First-principles data

DFT-r2SCAN run on SnO in Pmn21 finished: average ion-clamped dielectric constant = 6.30, orientationally averaged static dielectric constant ε(0) = 11.6, mean polar optical phonon energy = 57 meV, average phonon energy ⟨ħω⟩ = 32 meV; vs observed: SnO (tP4, P4/nmm): static permittivity = 9.72
DFT-r2SCAN run on Lu3BiO3 in C2/m, monoclinic finished: average phonon frequency of the Lu atoms = 117 cm⁻¹, average phonon frequency of the Bi atoms = 85 cm⁻¹, average phonon frequency of the O atoms = 393 cm⁻¹
DFT-r2SCAN run on Ca3Si2Te6 in P-31c finished: modulus of rigidity = 16 GPa, elastic modulus = 39 GPa
HSE06 + spin-orbit coupling run on SrBiCuOSe2 in P21/m, holes finished: absolute Seebeck coefficient S(T = 600 K) at doping level N = 1e+18 cm⁻³ = 719 μV/K, absolute Seebeck coefficient S(T = 600 K) at doping level N = 1e+19 cm⁻³ = 520 μV/K, absolute Seebeck coefficient S(T = 600 K) at doping level N = 1e+20 cm⁻³ = 322 μV/K
DFT-r2SCAN run on Zn(Al0.125Ga0.875)2O4 in Fd-3m, cubic, random solid solution finished: volume per atom = 10.2 Å³ per atom
r²SCAN+rVV10 run on film of LiCl (100) [Fm-3m] on Ba2ZrO4 (001) [I4/mmm] finished: work of separation per unit area = 0.757 J/m^2, shortest interatomic distance across the interface = 1.86 Å, dipole-induced potential shift at the interface = 2.82 eV
DFT-r2SCAN run on RuIr2 in Immm, orthorhombic finished: Ru 4d projected DOS at the Fermi level (states/eV per Ru atom) = 0.92, Ir 5d projected DOS at the Fermi level (states/eV per Ir atom) = 0.79
r²SCAN+rVV10 run on Cs2EuTa6Cl18 in R-3, rhombohedral finished: E_hull = 0.0 meV/atom, cohesion energy = 4.75 eV per atom, calculated density = 5.33 g/cm³, E_form (SOC) = -1.870 eV per atom
DFT-r2SCAN run on Co2Al3 in I4/mmm, tetragonal finished: real part of the relative permittivity at 633 nm = 9.9, imaginary part of the dielectric function at 633 nm = 16
DFT-r2SCAN run on LaMgPt in P-62m finished: La 5d orbital occupancy per atom = 2.4, occupied La 5d band centre relative to EF = -2.38 eV, La 4f orbital occupancy per atom = 0.2, occupied La 4f band centre relative to EF = -2.15 eV, Pt 5d orbital occupancy per atom = 9.1, occupied Pt 5d band centre relative to EF = -3.42 eV
r²SCAN with HSE06 band edges run on RhSbAs in P2_1/c, monoclinic, vacant Sb site (VSb), in the growth regime where the defect forms most readily finished: defect formation energy at mid-gap = 2.77 eV
strained cells' stresses (r²SCAN) run on Sc2In8O11 in I4/m, tetragonal, temperature: 900, bands: hse06, carriers: electrons, doping: 19 finished: longitudinal elastic constant cl (input to AMSET) = 135 GPa
r²SCAN with HSE06 band edges run on orthorhombic perovskite LaGaO3, Mg substituting for Ga (MgGa), in the growth regime where the defect forms most readily finished: energy of formation for net charge +1 with the electron chemical potential at the VBM = 1.06 eV, energy of formation for net charge 0 with the electron chemical potential at the VBM = 1.40 eV, energy of formation for net charge -1 with the electron chemical potential at the VBM = 2.06 eV
PET-OMat-S (machine-learned potential) run on PtPdCo2Ni2 in Imm2, orthorhombic finished: frequency of the highest optical mode at Γ in the computed cell = 375.7 cm⁻¹
DFT-r2SCAN run on Sb2O5 in Fdd2, orthorhombic, under biaxial strain of -1% in the (001) plane finished: lattice constant a = 8.935 Å, lattice constant b = 18.07 Å, cell parameter along the c axis = 4.981 Å, calculated density = 5.343 g/cm³, average nearest-neighbor distance = 1.912 Å, minimum first-shell distance around Sb = 1.903 Å; vs observed: unstrained Sb2O5 (C2/c): density = 6.7 g/cm³
DFT-PBEsol run on ordered Cd0.5Zn0.5Se0.5Te0.5 (010) in Cc, monoclinic, 4.3 Å slab finished: surface ionisation energy = 5.60 eV
DFT-HSE06 run on zinc-blende SiGe in F-43m, vacancy of Si next to a vacancy of Si, an ordered alloy (remark: v_Si–v_Si(+1) can rearrange into a lower defect; v_Si–v_Si can rearrange into a lower defect) finished: magnetic moment (q = +1) = 1 Bohr magnetons
DFT-r2SCAN run on hexagonal La2O2S, neutral vacant S site (VS), S-rich chemical potentials finished: defect formation energy = 5.30 eV
r²SCAN+rVV10 with HSE06 band edges run on ordered AgIn0.5Al0.5Te2 in I-4, tetragonal, Sn substituting for In (SnIn) finished: trap level Et − Ev (+/0) = 0.90 eV, trap depth Ec − Et (+/0) = 0.63 eV, trap level Et − Ev (0/-) = 1.27 eV, trap depth Ec − Et (0/-) = 0.25 eV
DFT-PBEsol run on NiCu3 in I4/mmm, (100) surface, 8.9 Å film finished: work function = 4.84 eV
r²SCAN+rVV10 run on SrAgBiSe3 (10-1) in P2_1/m, monoclinic, top layer Sr, then Se finished: isotropic surface stress f (tensile positive) = -0.4 N/m
r²SCAN + spin-orbit coupling run on Ag3AsO4 in C2/c, monoclinic (remark: The undoped crystal's own electrons and holes change the coefficient by 10 μV/K or more up to 10¹⁹ per cm³ at 600 K and up to 10²⁰ at 900 K, and the second set's often at heavier doping and lower temperature too. Those values, of which some even have their sign reversed, hang on the gap, and on giving electrons and holes the same relaxation time. r2SCAN usually makes a gap too narrow. HSE06 gives these bands a gap of 1.28 eV) finished: undoped electrical conductivity over relaxation time along the third principal axis at 600 K = 0.13 ×10¹⁸ per Ω m s, undoped electrical conductivity over relaxation time along the third principal axis at 900 K = 0.75 ×10¹⁸ per Ω m s
DFT-r2SCAN run on Sr3Cu2O5 in Immm, orthorhombic finished: largest spin magnetic moment in an atom-centered sphere = 0.47 Bohr magnetons
DD-RSH-CAM run on CdInPS in R3m, rhombohedral, vacant P site (VP) (remark: further charges may be stable) finished: trap level Et − Ev (3+/+) = 0.49 eV, trap depth Ec − Et (3+/+) = 1.29 eV, trap level Et − Ev (+/0) = 1.34 eV, trap depth Ec − Et (+/0) = 0.45 eV, trap level Et − Ev (0/-) = 1.51 eV, trap depth Ec − Et (0/-) = 0.27 eV
r²SCAN + spin-orbit coupling run on Ba2AgScO4 in P4/mmm, tetragonal, valence-band holes finished: absolute Seebeck coefficient S(T = 300 K) at doping level N = 1e+18 cm⁻³ = 533 μV/K, absolute Seebeck coefficient S(T = 300 K) at doping level N = 1e+19 cm⁻³ = 339 μV/K, absolute Seebeck coefficient S(T = 300 K) at doping level N = 1e+20 cm⁻³ = 180 μV/K, absolute Seebeck coefficient S(T = 300 K) at doping level N = 1e+21 cm⁻³ = 114 μV/K
DFT-r2SCAN run on MgZr(BO3)2 in R-3, rhombohedral, temp. 600 K finished: median MFP of heat-carrying phonons = 12 nm, κ-weighted median phonon speed = 3.9 km s⁻¹, median τ of heat-carrying phonons = 2.7 ps
DFT-r2SCAN run on ordered MgS0.2Se0.8 in Immm, orthorhombic finished: min. optical phonon freq. at Γ (imag. as negative) = 89.91 cm⁻¹, average lattice thermal conductivity at room temperature = 6.316 W/m·K, mean phonon thermal conductivity κph at room temperature, excluding phonon-isotope scattering = 6.411 W/m·K
r²SCAN+rVV10 run on ordered Sr4Sb0.5As2.5 in I-4, tetragonal finished: average net Bader charge per Sr atom = 1.38 e, average net Bader charge per Sb atom = -1.71 e, average net Bader charge per As atom = -1.86 e
r²SCAN with HSE06 band edges run on ZnSiAsP in Cc, monoclinic, Dy substituting for Zn (DyZn), in the growth regime where the defect forms most readily finished: energy of formation for net charge +1 with the electron chemical potential at the VBM = 1.70 eV, energy of formation for net charge 0 with the electron chemical potential at the VBM = 3.47 eV, energy of formation for net charge -1 with the electron chemical potential at the VBM = 5.27 eV
DFT-r2SCAN run on La3AgSiSe7 in P6_3, hexagonal finished: rms displacement of Ag along c at 298 K = 0.158 Å, root-mean-square displacement of silver perpendicular to the c axis at 298 K = 0.105 Å, rms displacement of La along c at 298 K = 0.093 Å, root-mean-square displacement of lanthanum perpendicular to the c axis at 298 K = 0.094 Å, rms displacement of Si along c at 298 K = 0.082 Å, root-mean-square displacement of silicon perpendicular to the c axis at 298 K = 0.094 Å
DFT-HSE06 run on Sr2CuTeO6 in I4/mmm, tetragonal finished: volume per atom = 12.6 Å³ per atom; vs observed: Sr2CuTeO6 (I4/m): volume = 12.49 Å³/atom (diffraction)
DFT-r2SCAN run on HfZr2 (001) in Cmcm, orthorhombic finished: work function = 4.30 eV